orthorhombic BeGeF₄ [C222₁] by HSE06+D3 => computed direct gap Eg^dir 6.50 eV, ρ_calc 3.06 g cm⁻³, E_hull (compound itself excluded from the hull) 62 meV atom⁻¹
scheelite gadolinium orthoniobate by r2SCAN+rVV10 => computed direct gap Eg^dir 4.54 eV [measured: GdNbO4 (C2/c): optical gap 4.93 eV (from a fit that allows for excitons, at an unstated temperature, by diffuse reflectance, on a powder)]
orthorhombic AgAuSe [Cmcm] by HSE06 => computed direct gap Eg^dir 1.29 eV, ρ_calc 8.54 g cm⁻³
CdZnSi2As4 [P2221] by r2SCAN+rVV10 => computed direct gap Eg^dir 1.33 eV